Calculated properties

HSE06 gives beta-MoB (Cmcm) (-0.8% biaxial strain in the (001) plane) (remark: without LO-TO splitting) a top optical phonon of 687 cm⁻¹.

r2SCAN predicts that monoclinic BiSO3F (P21/m) has a hydrostatic bulk modulus of 27.2 GPa.

r2SCAN gives ScZrRhIr (F-43m) a states at the Fermi level per eV per atom of its element (Sc 3d) of 0.33, a states at the Fermi level per eV per atom of its element (Zr 4d) of 0.60, a states at the Fermi level per eV per atom of its element (Rh 4d) of 0.75 and a states at the Fermi level per eV per atom of its element (Ir 5d) of 0.42.

r2SCAN+U predicts that monoclinic FeK2F5 (C2/m) has a rms displacement along one axis at 0 K (K) of 0.061 Å, a rms displacement along one axis at 0 K (Fe) of 0.042 Å and a rms displacement along one axis at 0 K (F) of 0.070 Å.

r2SCAN with HSE06 band edges gives In on Zn's site in ZnPdF6 (R-3) (in the growth that favours it most) (remark: further charges may be stable) a formation energy with Fermi level at valence band top (charge +1) of -1.91 eV and a formation energy with Fermi level at valence band top (charge 0) of 0.53 eV.

r2SCAN predicts that hexagonal MoZrP (10-11) (P-62m) has a surface energy of 2.5 J/m².

r2SCAN+rVV10 predicts that tetragonal CaTlCs2Cl5 (P4/mmm) has an electron density of states mass of 2.2 m_e, an effective density of conduction states at 300 K of 8.2e+19 per cm³, a distance to the next conduction band of 1.21 eV, a hole mass of 1.4 m_e, a hole density of states mass of 2.0 m_e and an effective density of valence states at 300 K of 7.3e+19 per cm³.

r2SCAN gives tetragonal Rh5MgSc4 (P4/mmm) an interband ε2 (0.5 eV) of 72, an interband ε2 (0.75 eV) of 58, an interband ε2 (1 eV) of 48, an interband ε2 (1.25 eV) of 28, an interband ε2 (1.5 eV) of 21 and an interband ε2 (2 eV) of 11.

HSE06 gives an Al–vacancy defect pair (Al(Zn)–v(Zn)) in zinc-blende ZnS (F-43m) (remark: shallow levels aren't counted) a lowest stable charge of -1 e.

r2SCAN gives hexagonal Sn2Pt3Sr (P6/mmm) a calculated band gap of 0.0 eV.

r2SCAN+rVV10 gives triclinic C8H10KNO6S (P-1) a bulk over shear modulus of 2.54, a longitudinal sound speed of 4.04 km/s, a transverse sound speed of 2.06 km/s, a mean sound speed of 2.30 km/s, a Debye temperature of 318 K and a minimum lattice thermal conductivity of 0.98 W/(m K).

r2SCAN+rVV10 gives hexagonal CuSrSb (P63/mmc) (at 600 K) a frequency below which heat is carried (50%) of 56 cm-1 and a frequency below which heat is carried (90%) of 111 cm-1.

PBE0 gives Ruddlesden–Popper Ti2Sr3O7 a calculated least direct gap of 4.50 eV.

vdW-DF2 gives C15 Laves phase V2Ta an energy of formation of -0.1 eV per atom.

r2SCAN+rVV10 with HSE06 band edges gives monoclinic Bi2Se3O10(100) deposited on orthorhombic GdAlO3(001) (remark: 4f levels left out) a valence offset (film less substrate) of -0.57 eV.

r2SCAN gives antiperovskite Ca3SbN (at 600 K) a cubic forces at classical thermal displacements percent of harmonic of 19, a four phonon percent of heat carrying phonons scattering of 20 and a tunnelling percent of conductivity of 10.

LDA predicts that ScZr2Au3Al3 (Amm2) (-1% biaxial strain in the (001) plane) has a density of states within about 0.2 eV of the Fermi level of 0.392 states/eV per atom, an energy relative to the unstrained cell of 2.486 meV/atom and a mean in-plane stress, positive in tension of -2.340 GPa.

r2SCAN predicts that CaLa2Au3 (Cmmm) has a mean Bader charge (Ca) of 1.39 e, a mean Bader charge (La) of 1.50 e and a mean Bader charge (Au) of -1.46 e.

r2SCAN gives cubic Pb4Na15 (I-43d) (remark: metallic, and in good metals electrons carry most of the heat) a bulk over shear modulus of 1.80, a longitudinal sound speed of 2.74 km/s, a transverse sound speed of 1.55 km/s, a mean sound speed of 1.73 km/s, a Debye temperature of 165 K and a minimum lattice thermal conductivity of 0.33 W/(m K).

r2SCAN+rVV10 with HSE06 band edges gives a Hg antisite on the Te site (Hg(Te)) in tetragonal BeHgTe2 (I-42d) (remark: further charges may be stable) a zero phonon line (electron capture at charge +2) of 1.08 eV, a relaxation energy (electron capture at charge +2) of 0.41 eV, a mean phonon energy (electron capture at charge +2) of 21 meV, a classical barrier to nonradiative capture (electron capture at charge +2) of 0.28 eV, an emission peak if radiative (electron capture at charge +2) of 0.67 eV and an emission width at 300 K (electron capture at charge +2) of 0.35 eV.

r2SCAN+rVV10 predicts that non-crystalline GeSiTe (atomic ratio Ge:Si:Te = 43:19:38) (remark: a learned potential made the glass; its conductivities tend to be high) has a Cahill-Pohl minimum thermal conductivity at 300 K of 0.40 W/(m K), a Cahill-Pohl minimum thermal conductivity at high temperature of 0.41 W/(m K), a longitudinal speed of sound of 3.21 km/s and a transverse speed of sound of 1.85 km/s.

r2SCAN+rVV10 shifted to the HSE06 gap gives tetragonal AgBaTeF (P4/nmm) a calculated onset above band gap of 0.05 eV, an onset of direct absorption at 10 per μm of 3.38 eV, a direct absorption at 589 nm of 0.00 per μm and an efficiency of an ideal solar cell 0.5 μm thick by direct absorption of 10.6 %.

r2SCAN+rVV10 gives a Pd(111) contact to ZrS2 monolayer a unrelaxed work of separation of 1.55 J/m², a spacing of 2.00 Å, a work function of the contact of 5.30 eV and a change of vacuum level on adding the sheet of 0.163 eV.

r2SCAN gives orthorhombic lanthanum tantalate (LaTaO4) (Pbcn) a volume of 15 Å³ per atom. In the lab, LaTaO4 (Cmc21) shows a volume of 13.61 Å³/atom (diffraction).